1. Al5P2AsN2 (space group I-4m2), at a pressure of 3 GPa: LDA static dielectric constant 12.3
2. WCl6 (tungsten(VI) chloride) (space group P-3m1): r2SCAN and r2SCAN+rVV10 static dielectric constant 6.9
3. Ag2CuFeO4 (space group P2/m): r2SCAN+U and HSE06 static dielectric constant 13.5
4. AgAlGeS4 (space group I-4): PBEsol static dielectric constant 8.7
5. La4O4TeS (space group Cmmm), -0.8% equibiaxial strain in (100): PBEsol static dielectric constant 36.3
6. Tl6SeI4 (space group P4/mnc): r2SCAN and r2SCAN+rVV10 static dielectric constant 18.4
7. Ca3MgO4 (space group Cmmm), ε = +1.6% along [001], all other strain components zero: PBEsol static dielectric constant 20.8; vs measured: Ca3MgO4 (alloy, Fm-3m): static permittivity 10 (film, 15 nm, capacitance-voltage)
8. GaAsSSe3 (space group P1), cell parameters taken from GaPSSe3: PBEsol (remark: doubtful) static dielectric constant 15.7
9. CaAg2Te2 (space group P-3m1): r2SCAN and r2SCAN+rVV10 static dielectric constant 13.6
10. příbramite (copper antimony diselenide) (space group Pnma): r2SCAN and r2SCAN+rVV10 static dielectric constant 30.5
11. Ag2Zn2TeO6 (space group C2/m): r2SCAN (remark: doubtful) static dielectric constant 8.5
12. CoW2Cl10 (space group Cc): r2SCAN+U+rVV10 and HSE06 static dielectric constant 7.4
13. CaAsS3 (space group P2_1/c): r2SCAN static dielectric constant 12.2
14. BaSiTeO6 (space group P312): r2SCAN static dielectric constant 9.4
15. GaAl3N4 (space group P-43m): r2SCAN static dielectric constant 8.4
16. Ba5OSe4 (space group I4): r2SCAN and r2SCAN+rVV10 static dielectric constant 30.5
17. Ru2SbAs3 (space group Pm): r2SCAN static dielectric constant 34.0
18. MgNiFe4O8 (space group C2/m): r2SCAN+U and HSE06 static dielectric constant 13.3
19. K2CdSiSe4 (space group I-4): r2SCAN+D3(BJ) static dielectric constant 10.5
20. BiMg2VO6 (space group Pnma): HSEsol static dielectric constant 12.0
21. YInTeO6 (space group P-31c): r2SCAN static dielectric constant 12.2
22. CaCoF5 (space group C2/c): r2SCAN+U and HSE06 static dielectric constant 6.9
23. ZnGeTe2 (space group I-42d): r2SCANh static dielectric constant 18.3
24. BaErCuS3 (space group Cmcm): r2SCAN static dielectric constant 14.2
25. SrHOI (space group P63mc), -3% biaxial strain in the (0001) plane: PBEsol static dielectric constant 7.4
26. Bi2Ge2O7 (space group C2/m), at a pressure of 12 GPa: r2SCAN static dielectric constant 21.7
27. BaAlGaTe4 (space group P-42m): PBEsol (remark: doubtful) static dielectric constant 11.8
28. Y2GeO5 (yttrium oxyorthogermanate) (space group Cmc2_1): r2SCAN static dielectric constant 13.5
29. Zn6ZrO8 (space group Fm-3m): PBEsol+U+D3(BJ)-ATM static dielectric constant 24.2
30. Sn2HfSiO8 (space group Imm2): PBEsol static dielectric constant 17.6
31. BiSeI (space group Pnma): r2SCAN and r2SCAN+rVV10 static dielectric constant 34.8
32. Sr2Ca2Sb2O (space group I4/mmm): r2SCAN and r2SCAN+rVV10 static dielectric constant 17.1